Computed values

compound; symmetry; functional; atomic volume [A^3/atom]; observed
Be3Zn4Ge3O13; P-43n; r²SCAN; 12; -
RuO2; P42/mnm; B3LYP; 11; volume 10.46 Å³/atom (diffraction)